DFT results

When Mo₂Si in P3̄m1, No. 164 is calculated with hybrid DFT (HSE06), the calculated energy gap is 0.00 eV.
When OsSb2 in Pnnm is calculated with hybrid DFT (HSE06), the calculated energy gap is 0.83 eV. Experimentally, it has a band gap of 0.2 eV.
We ran hybrid DFT (HSE06) on In₃Pd₂ in P3̄m1, No. 164 (-1% uniaxial strain along [11-20]) and found that its calculated energy gap is 0.00 eV.
When TiCoRuAl in F-43m is calculated with DFT (r2SCAN), the calculated energy gap is 0.15 eV.
When CdZnCs₄Sb₂H₂ in Pm, No. 6 (+1% uniaxial strain along [001]) is calculated with WC, the calculated energy gap is 1.26 eV.
We ran r²SCAN0 on tetragonal GaAgS₂ and found that its calculated energy gap is 3.31 eV. When it is measured, the band gap is 2.67 eV (powder, UV-visible diffuse reflectance).
We ran r²SCAN+rVV10 on C₅H₈S₃ in C2/c, No. 15 and found that its calculated energy gap is 2.45 eV.
We ran optB88-vdW on AlGa₅N₆ in Cmmm, No. 65 and found that its calculated energy gap is 0.64 eV.
When Pt₄PdLa₂As₃ in P4̄m2, No. 115 is calculated with DFT (r2SCAN), the calculated energy gap is 0.00 eV.
When Ba3SrGe2 in Ibam is calculated with DFT (r2SCAN), the calculated energy gap is 0.11 eV.
We ran hybrid DFT (HSE06) on AlGa₃P₃Sb in R3m, No. 160 (on the lattice of Ga3AlAs3Sb) and found that its calculated energy gap is 0.45 eV.
We ran r²SCAN0 on SrIn2As2 in P63/mmc and found that its calculated energy gap is 1.07 eV.
We ran r²SCAN+rVV10 on Cs2NiSb2 in Cmcm and found that its calculated energy gap is 0.61 eV.
We ran r²SCAN+rVV10 on Ni₂PtCoSi₅ in Imm2, No. 44 and found that its calculated energy gap is 0.00 eV.
When Ga2SeS in R3m is calculated with HSE06@PBE, the calculated energy gap is 2.07 eV.
When Al₂Pt₂Mg in P3̄m1, No. 164 is calculated with DFT (r2SCAN), the calculated energy gap is 0.00 eV.